Computed values

r2SCAN run on hexagonal CCaCsFO3 in P-62m finished: volume = 16.2 Å³ per atom; vs measured: volume = 16.19 Å³/atom (293 K, diffraction)
r2SCAN run on tetragonal intermetallic WMo3 in P4/mmm, (0 0 1) slab, outermost layer half a layer of Mo, subsurface Mo and W finished: surface energy = 3.38 J/m²
HSE06 run on bixbyite diindium trioxide, germanium–tin defect pair (Ge_In–Sn_In) finished: binding energy (positive if they attract) (Fermi level at the host's own trapped hole's level) = -0.42 eV, binding energy (positive if they attract) (Fermi level at mid-gap) = -0.42 eV, binding energy (positive if they attract) (Fermi level at the conduction band's bottom) = -0.42 eV, binding energy (positive if they attract) (between neutral defects) = -0.42 eV
r2SCAN run on tetragonal SrRhIrGe2 (strontium rhodium iridium germanide) in P4/nmm finished: resistivity times mean free path along worst axis = 63.7 ×10⁻¹⁶ Ω m²
r2SCAN+U run on cubic Cu3V4O12 (copper vanadium oxide) in Im-3 finished: colour CIELAB (L*) = 66, colour CIELAB (a*) = 0.00, colour CIELAB (b*) = 0.00, colour CIELAB (C*) = 0.00
PBEsol run on trigonal MgCdHg2Se4 (magnesium cadmium mercury selenide) in P3m1, biaxially strained by -1% in the (0001) plane finished: energy relative to the unstrained cell = 1.520 meV/atom, mean in-plane stress, positive in tension = -0.808 GPa
r2SCAN run on Ir5Sn6Bi in I4mm finished: field gradient Vzz (Bi) = -28.9 ×10²¹ V/m², field gradient's asymmetry (Bi) = 0.00, quadrupole coupling size (Bi) = 295 MHz, highest NQR line (Bi) = 49.1 MHz
r2SCAN+rVV10 run on InF in P63/m finished: energy above hull = 125 meV/atom, cohesive energy = 3.54 eV/atom, density = 5.13 g/cm³